Computed values

r2SCAN+U run on beta-VO(PO4) in Pnma finished: average volume per atom = 12 Å³ per atom [lab value: volume = 11.87 Å³/atom (diffraction)]
DFT (r2SCAN) run on ZrTaO4 in I41md finished: ρ_calc = 7.55 g/cm3
r2SCAN+rVV10 run on BaPt2SnBi in P21/m finished: principal component of the electric field gradient at the barium site = -3.81 ×10²¹ V/m², asymmetry parameter η of the Ba EFG tensor = 0.76, abs(CQ) for Ba = 21.7 MHz, frequency of the uppermost Ba NQR line = 11.9 MHz, principal component of the electric field gradient at the tin site = -9.98 ×10²¹ V/m², asymmetry parameter η of the Sn EFG tensor = 0.30
DFT (r2SCAN) run on Mg14ZrSn in Amm2 (remark: metallic, and in good metals electrons carry most of the heat) finished: Pugh ratio (K/G) = 2.16, compressional wave velocity = 5.39 km s⁻¹, transverse sound velocity = 2.88 km s⁻¹, mean sound velocity vm = 3.22 km s⁻¹, Debye characteristic temperature = 340 K, κ_min = 0.78 W m⁻¹ K⁻¹
DFT (r2SCAN) run on Ta9O21(AsO4) in I-4 finished: distance to the convex hull = 0.0 meV/atom, cohesion energy = 7.09 eV/atom, ρ_calc = 7.41 g/cm3, spin-orbit-corrected formation energy per atom = -2.929 eV/atom
DFT (r2SCAN) run on MgAg5Ga in P4/mmm finished: first-neighbor distance r(Ag–Ga) = 2.63 Å, distance between nearest silver atoms = 2.90 Å, first-neighbor distance r(Mg–Ag) = 2.90 Å
DFT (r2SCAN) run on CaNiPb in P4/nmm finished: ΔEf = -0.3 eV/atom
r2SCAN+rVV10 run on orthorhombic osmium hexafluoride finished: Bader partial charge averaged over Os sites = 3.03 e, Bader partial charge averaged over F sites = -0.50 e
HSE06+BSE run on RbBa2TlI6 in R3 finished: binding energy Eb of the lowest-energy direct exciton = 0.926 eV, lowest optically allowed excitonic transition energy = 3.905 eV, n at 589 nm including e–h interaction = 2.132
DFT (r2SCAN) run on CaPtIn in P-62m finished: principal component of the electric field gradient at the calcium site = -0.90 ×10²¹ V/m², asymmetry parameter η of the Ca EFG tensor = 0.14, abs(CQ) for Ca = 0.892 MHz, frequency of the uppermost Ca NQR line = 0.191 MHz, principal component of the electric field gradient at the indium site = 3.67 ×10²¹ V/m², asymmetry parameter η of the In EFG tensor = 0.69
DFT (r2SCAN) run on MgZn2Sb2 in P-3m1 finished: B0 = 53 GPa
DFT (r2SCAN) run on Li4OsH6 in R-3c finished: static dielectric constant κ = 11
DFT (r2SCAN) run on platinum (Pt) in I4/mmm finished: Bader partial charge averaged over Pt sites = 0.00 e
DFT (r2SCAN) run on NbNiB2 in Pnma, (102) surface, no spin finished: surface energy per unit area = 3.2 J/m2
DFT (r2SCAN) run on Ca6AgAl in I4/mmm finished: CIELAB lightness = 86, a* coordinate in CIELAB color space = -2, b* (CIELAB color) = 22, metric chroma C*ab = 22
hybrid DFT (HSE06) run on AgInSn in Ima2 finished: ΔEf = 0.0 eV/atom
r2SCAN+U run on RbAlCrF6 in Imma finished: computed Eg = 1.8 eV
DFT (r2SCAN) run on bismuth oxytelluride (Bi2O2Te) in I4/mmm, Rh replacing Bi, substitution level 1/10 finished: energy of substitution = 1.7 eV
DFT (PBEsol) run on Ti6AgAl in P-6m2 (remark: doubtful) finished: ρph(300 K) in the ab plane = 162.5 uOhm cm, phonon-limited resistivity along the c axis at 300 K = 192.0 uOhm cm, λe-ph = 0.759, mean free path of electrons at 300 K = 0.962 nm
hybrid DFT (HSE06) run on RbNaMoF6 in P-31c finished: computed minimum direct band gap = 2.28 eV
DFT (r2SCAN) run on Er5Pd2Te(001) surface in I4/mcm (remark: on (001), next to Er) finished: dissociative chemisorption energy of H2S with fragments on neighbouring sites at the r²SCAN level = -5.83 eV
r2SCAN+SOC run on Pd7SnGe2(100) surface in I4/mmm, 4.0 Å slab (remark: doubtful) finished: density of states N(E) averaged over approximately EF ± 0.2 eV = 0.416 states/eV per atom
r2SCAN+rVV10 run on InGeTe2(10-14) surface in R-3m, InGeTe2 termination above InGeTe2 finished: surface energy per unit area = 0.4 J/m2
r2SCAN with HSE06 band edges run on W on Ga2AsP(001) (remark: this method failed a lab check: a barrier's change between two contacts on one III–V crystal; this method failed a lab check: a barrier's change between two nitrides or other such compounds on Si or Ge) finished: electron Schottky barrier = 1.11 eV, hole Schottky barrier = 0.70 eV
r2SCAN with hybrid band edges run on SixTi1−xO2 (x = 0.8)/Ge heterojunction (remark: a learned potential made the glass; this method failed its lab check) finished: Ec(Si0.8Ti0.2O2) - Ec(Ge) = 2.735 eV, Ev(Ge) - Ev(Si0.8Ti0.2O2) = 4.405 eV
DFT (r2SCAN) run on Ca2MgMoN4 in Pmn21 finished: mh* (∥ b) = 1.6 m₀, c-axis hole mass mh,c = 2.2 m₀, effective hole mass parallel to a = 11 m₀
hybrid DFT (HSE06) run on BaCaS2 in R-3m finished: lowest zone-centre optic mode frequency (negative when imaginary) = 105.2 cm^-1
rVV10 run on As4Se4Br3Cl in Cm finished: lowest zone-centre optic mode frequency (negative when imaginary) = 24.56 cm^-1
hybrid DFT (HSE06) run on silicon disulfide (SiS2) in P21/c finished: computed minimum direct band gap = 4.17 eV
GW (G₀W₀@r2SCAN) run on Na3PSe4 in Pmn21, on the lattice of Ag3PSe4 finished: computed Eg = 3.1 eV
DFT (r2SCAN) run on TiVN2 in P4/mmm finished: average volume per atom = 9 Å³ per atom
hybrid DFT (HSE06) run on RbNdTe4 in P4/nbm (remark: 4f levels left out) finished: computed minimum direct band gap = 1.56 eV, computed SOC-corrected band gap = 0.74 eV, computed spin-orbit-corrected direct band-gap energy = 1.50 eV